formula, symmetry, system, lab value, functional, remark, result
BaNi₂Si₂, No. 63, -, -, "r²SCAN, for the best-conducting or the mean polarisation", -, lowest plasmon energy for the most conductive or the average polarisation 11.52 eV
BiSBr, No. 62, temperature: 300, -, "self-consistent phonons (a learned potential corrected by r²SCAN+rVV10, on DFT's structure as the potential relaxed it when warm)", -, lowest temperature of dynamical stability from SCPH with an r2SCAN-corrected MLIP 0.0 K
Rh₂InSn₂, No. 164, -, -, "r²SCAN, from the optical spectrum", -, plasma frequency of the conduction electrons 4.34 eV
TiF₃, No. 80, -, "TiF3 (hexagonal, R-3c): density = 2.98 g/cm³ (298 K)", r²SCAN+U, -, density 1.98 g/cm3; ΔE vs. competing phases 131 meV per atom
orthorhombic CsCu₅S₃, -, -, volume = 18.95 Å³/atom (diffraction), r²SCAN+rVV10, -, atomic volume 18.2 Å^3/atom
LaH₂Br, No. 166, -, -, r²SCAN+rVV10, -, E_f -1.28 eV atom⁻¹
Ga4SbAs3, Pmc21, -, -, r²SCAN+rVV10, -, density 5.44 g/cm3; ΔE vs. competing phases 23 meV per atom; cohesive energy E_c 3.37 eV atom⁻¹
cadmoselite (CdSe), -, -2% (0001) biaxial strain, unstrained CdSe (P63mc): volume = 28.05 Å³/atom (diffraction), PET-OMat-S (machine-learned potential), -, atomic volume 29.2 Å^3/atom
Ca2SbF4, R-3m, -, -, r²SCAN, -, density 3.88 g/cm3; ΔE vs. competing phases 42 meV per atom; cohesive energy E_c 5.06 eV atom⁻¹
LiF, Fm-3m, -, thermal conductivity = 11.3 W/(m K) (cubic), PBEsol, -, directionally averaged lattice thermal conductivity κ_L at 300 K 14.34 W/(m K); lattice thermal conductivity (κ_xx + κ_yy + κ_zz)/3 at 300 K with one isotope per element 14.43 W/(m K)
KV₂InF₁₀, No. 51, -, -, r²SCAN, -, maximum spin magnetic moment on a single atom 1.860 μB
KPF₆, No. 148, -, -, HSE06, -, calculated band gap 10.09 eV
BaRh₂Al₉, No. 191, -, -, r²SCAN, -, atomic volume 19.1 Å^3/atom
AuI, No. 67, -, -, "r²SCAN, averaged at 300 K", -, average effective mass of holes 0.48 m_e
PdAsPO₆, No. 149, -, -, r²SCAN, -, maximum on-site magnetic moment 1.37 μB; magnetization 0.00 T; energy gain of the FM state over the most stable alternative spin configuration -52 meV per magnetic atom
Ba₂Sr₂Tl, No. 139, -, -, "r²SCAN, for the best-conducting or the mean polarisation", -, lowest plasmon energy for the most conductive or the average polarisation 7.04 eV
CsCr2F6, C2/m, -, -, r²SCAN+U, -, density 4.04 g/cm3; ΔE vs. competing phases -2 meV per atom
IrCu₅Al₄, No. 12, -, -, PBE, -, electronic DOS in a window of about ±0.2 eV centered on the Fermi energy 0.360 states/eV per atom
Cu2ScAlS4, I-4, -, -, HSE06, -, calculated band gap 2.79 eV
LuOF, No. 166, -, -, HSE06@PBE, -, calculated band gap 7.21 eV
Ca3PbTe4, Pm-3m, -, -, PBEsol, -, atomic volume 32.1 Å^3/atom
tetragonal SrWO₄, -, -, -, r²SCAN+U, -, magnetization M 0.00 μ_B/atom
zinc-blende CdS, -, -1.2% (001) biaxial strain, "unstrained CdS (sphalerite, F-43m): band gap = 2.42 eV (298 K)", PBE, -, calculated band gap 1.02 eV
half-Heusler TiPtSn, No. 216, -, -, r²SCAN, -, modulus of rigidity 63 GPa; Young's modulus 166 GPa
Rb₃YCl₆, No. 225, -, -, r²SCAN+rVV10, -, density 2.59 g/cm3; ΔE vs. competing phases 93 meV per atom; cohesive energy E_c 3.90 eV atom⁻¹
Cd2SiS4, I-4, -, -, r²SCAN, -, magnetization M 0.00 μ_B/atom
Tl₂VCS, No. 187, "C-site P, substitution level 1/7", -, r²SCAN, -, electronic DOS in a window of about ±0.4 eV centered on the Fermi energy 0.241 states/eV per atom; electron spin polarization in an energy window around E_F 50.43 %; M_tot per cell 7.713 μB; maximum spin magnetic moment on a single atom 1.120 μB
ZnGa₂S₄, No. 111, -, -, r²SCAN, -, E_f -0.89 eV atom⁻¹
TiBr₂, No. 225, -, -, CHGNet 0.3.0 (machine-learned potential), -, lowest optical-branch frequency at the BZ center (negative for an imaginary mode) 99.61 cm⁻¹
VO(PO₄), No. 129, -, -, r²SCAN, -, density 3.26 g/cm3; ΔE vs. competing phases 18 meV per atom; cohesive energy E_c 5.60 eV atom⁻¹
"crystal of CuAlO₂ with magnesium doping of 10^20.3 per cm³, thermally annealed at 600 °C following 910 °C growth at anion share 0.7 and copper share 1 under hydrogen at 10^0 bar", -, -, -, r²SCAN, "hydrogen from H2 or its compound with the anion, whichever gives it the lower chemical potential", log10 p (cm^-3) 18.88; compensating charge density (log10 of the value in cm⁻³) 12.55; supersaturation (μ − μ_sat) -0.669 eV
TlFeS₂, No. 46, -, -, HSE06, -, magnetization M 0.00 μ_B/atom